Computed values

When orthorhombic RbK₂AlAs₂ (Ibam) is calculated with r2SCAN+rVV10, the formation energy is -0.6 eV per atom.
We ran r²SCAN on orthorhombic SrAl (Cmcm) and found that its formation energy is -0.2 eV per atom.
We ran r2SCAN+U on orthorhombic Cs₂Np₂O₇ (Pbam) and found that its formation energy is -2.8 eV per atom.
When Sc4Co (I4/m) is calculated with HSE, the formation energy is -0.1 eV per atom.
We ran LAK on MnPd2In (Fm-3m) and found that its formation energy is -0.5 eV per atom.
When cubic ScPtCuGa (F4̄3m) is calculated with r²SCAN, the formation energy is -0.8 eV per atom.
We ran r²SCAN on tetragonal Y₄ScCu₅ (P4/mmm) and found that its formation energy is -0.2 eV per atom.
When trigonal KMgIrH₆ (P312) is calculated with r²SCAN, the formation energy is -0.4 eV per atom.
When IrO2 (P42/mnm) is calculated with r2SCAN0, the formation energy is -0.9 eV per atom. In experiments on IrO2 (P42/mnm), the formation enthalpy is -240.16 kJ/mol, or -0.8297 eV/atom (298 K).
When monoclinic Nb₂PdS₄ (C2/m) is calculated with PET-MAD-S 1.6 (machine-learned potential), the formation energy is -1.1 eV per atom.
We ran r²SCAN on YPdAgIn (F-43m) and found that its formation energy is -0.6 eV per atom.
We ran r2SCAN0 on cubic YB₆ (Pm3̄m) and found that its formation energy is -0.5 eV per atom.
When La4Cu2N (I4/mmm) is calculated with r²SCAN, the formation energy is -0.5 eV per atom.
We ran LDA on hexagonal LaNi₂Al₃ (P6/mmm) and found that its formation energy is -0.6 eV per atom.
When ScMnGe (I4/mmm) is calculated with LDA (remark: doubtful: it includes the strain energy of another functional's geometry), the formation energy is -0.5 eV per atom.
We ran r²SCAN on Pd3In (Pmmn) and found that its formation energy is -0.5 eV per atom. As measured, Pd3In (I4/mmm) has a formation enthalpy of -212.6 kJ/mol, or -0.5509 eV/atom (powder, 320 K, liquid-tin solution calorimetry).